{"compound": "Y3NS3", "space_group": "Pnma", "method": "r²SCAN", "C11 [GPa]": 124, "C12 [GPa]": 42.7, "C13 [GPa]": 47.5, "C22 [GPa]": 163, "C23 [GPa]": 54.5, "C33 [GPa]": 98.1}
{"compound": "Ni3In2Ge", "space_group": "P6/mmm", "system": "-0.8% biaxial strain in the (11-20) plane", "method": "PBEsol", "lowest optical-branch frequency at the BZ center (negative for an imaginary mode) [cm-1]": -26.79}
{"compound": "HfZr5In3N3", "space_group": "Cm", "method": "PBEsol", "lowest optical-branch frequency at the BZ center (negative for an imaginary mode) [cm-1]": 82.24}
{"compound": "LaCuZn", "space_group": "Pnma", "method": "r²SCAN", "CIELAB lightness L*": 83, "a*": -3, "b* coordinate in CIELAB colour space": 6, "C*ab": 7}
{"compound": "Rb2PN5", "space_group": "Fmmm", "method": "DD-PBE0", "calculated energy band gap [eV]": 5.0}
{"compound": "LiBr(100) (Fm-3m) on a GaAs(100) (F-43m) substrate, lattice match 2", "method": "r2SCAN+rVV10", "W_sep [J/m²]": 0.506, "shortest distance across the interface [angstrom]": 2.73, "interface dipole potential [eV]": -0.492}
{"compound": "Heusler Co2NbGa", "system": "(100) surface, a half layer of Co termination above NbGa", "method": "r²SCAN", "Co magnetic moment (topmost sites, within atomic spheres) [μ_B]": 1.04}
{"compound": "Ti4Al5", "space_group": "I4/mmm", "method": "r²SCAN", "r2SCAN Fermi-surface spread of the superconducting gap Δk, including any spin-orbit correction [%]": 69, "defect-free London length λL [nm]": 76, "clean-limit coherence length (r2SCAN, with any SOC correction) [nm]": 101, "λ⟨ω²⟩ (r2SCAN, with any SOC correction) [meV²]": 347, "ω_log (r2SCAN, with any SOC correction) [meV]": 21.5}
{"compound": "C16H13Br4N", "space_group": "P-1", "method": "r2SCAN+rVV10", "calculated energy band gap [eV]": 2.7}
{"compound": "Ag6SeSF2", "space_group": "P1", "method": "r²SCAN", "mean Bader effective charge QB of Ag [e]": 0.44, "mean Bader effective charge QB of Se [e]": -0.42, "mean Bader effective charge QB of S [e]": -0.70, "mean Bader effective charge QB of F [e]": -0.76}
{"compound": "CuAlSe2(101) (I-42d) on a WSe2(0001) (P63/mmc) substrate", "method": "r2SCAN+rVV10", "W_sep [J/m²]": 0.231, "shortest distance across the interface [angstrom]": 3.38, "interface dipole potential [eV]": -0.0331}
{"compound": "Sr3Rh4Ge4", "space_group": "I-43m", "method": "r²SCAN", "Rh 4d PDOS per atom integrated over occupied states": 8.5, "occupied Rh 4d band centre relative to EF [eV]": -2.71, "Ge 4s PDOS per atom integrated over occupied states": 1.5, "occupied Ge 4s band centre relative to EF [eV]": -8.94, "Ge 4p PDOS per atom integrated over occupied states": 3.1, "occupied Ge 4p band centre relative to EF [eV]": -2.99}
{"compound": "CaMn6As4", "space_group": "P-6m2", "method": "r²SCAN", "incompressibility [GPa]": 65}
{"compound": "ScGe", "space_group": "Cmcm", "method": "LDA", "electronic DOS in a window of about ±0.2 eV centered on the Fermi energy [states/eV per atom]": 0.498, "mean magnitude of the group velocity on the Fermi surface [10⁵ m/s]": 4.488}
{"compound": "SrRhPdGa2", "space_group": "I-4m2", "method": "r²SCAN", "incompressibility [GPa]": 78}
{"compound": "LiBaSbCl6", "space_group": "P312", "method": "r2SCAN+rVV10 shifted to the HSE06 gap", "real part of the refractive index at 589 nm with the electric field perpendicular to c": 1.98, "RI at 589 nm (along c)": 1.96}
{"compound": "ZrPt8Al2", "space_group": "Immm", "method": "r²SCAN", "formation energy from the elements [eV/atom]": -0.8}
{"compound": "CuMgVO4", "space_group": "Cmcm", "system": "conduction electrons", "method": "HSE06+SOC", "remark": "The electrons are so heavy that they may hop rather than move in bands, which the calculation assumes", "S (600 K, doping 1e+18 cm⁻³) [uV/K]": -811, "S (600 K, doping 1e+19 cm⁻³) [uV/K]": -612, "S (600 K, doping 1e+20 cm⁻³) [uV/K]": -414, "S (600 K, doping 1e+21 cm⁻³) [uV/K]": -219}
{"compound": "La3HfSb5", "space_group": "P63/mcm", "method": "r2SCAN+rVV10", "vib. free energy (50 K) [meV/atom]": 19, "vib. free energy (100 K) [meV/atom]": 12, "vib. free energy (200 K) [meV/atom]": -15, "vib. free energy (298 K) [meV/atom]": -54, "vib. free energy (600 K) [meV/atom]": -219, "vib. free energy (1000 K) [meV/atom]": -497}
{"compound": "PtS2", "space_group": "P63mc", "system": "at 300 K", "method": "r2SCAN+rVV10", "100 × F_cubic/F_harmonic at classical thermal displacements": 12, "four-phonon percentage of the total scattering rate of heat-carrying phonons": 6, "percentage of lattice thermal conductivity from wave-like tunnelling": 0.00}
{"compound": "TaPd3", "space_group": "Pmmn", "system": "(101) surface", "method": "r²SCAN", "WF [eV]": 4.8}
{"compound": "Ba2SnTe2S2", "space_group": "P21/m", "method": "r2SCAN+rVV10", "rms atomic displacement of barium per Cartesian direction at 298 K [angstrom]": 0.122, "rms atomic displacement of tin per Cartesian direction at 298 K [angstrom]": 0.110, "rms atomic displacement of tellurium per Cartesian direction at 298 K [angstrom]": 0.143, "rms atomic displacement of sulfur per Cartesian direction at 298 K [angstrom]": 0.118}
{"compound": "Y4SbTe3", "space_group": "Cmmm", "method": "r2SCAN+rVV10", "remark": "metallic, and in good metals electrons carry most of the heat", "bulk modulus divided by modulus of rigidity": 2.06, "vl [km s⁻¹]": 4.22, "shear sound velocity [km s⁻¹]": 2.29, "average speed of sound [km s⁻¹]": 2.56, "θD [K]": 247, "κL,min [W m⁻¹ K⁻¹]": 0.52}
{"compound": "Ag2ZnSiO4", "space_group": "I-42m", "method": "PBEsol", "atomic volume [Å^3/atom]": 13, "expt.": "Ag2ZnSiO4 (Pc): volume 12.98 Å³/atom (diffraction)"}